Simulation summary

[r²SCAN+rVV10] GaAs (space group I4/mmm): mean atomic volume = 19.6 Å^3/atom; vs lab value: GaAs (F-43m): volume = 22.59 Å³/atom (diffraction)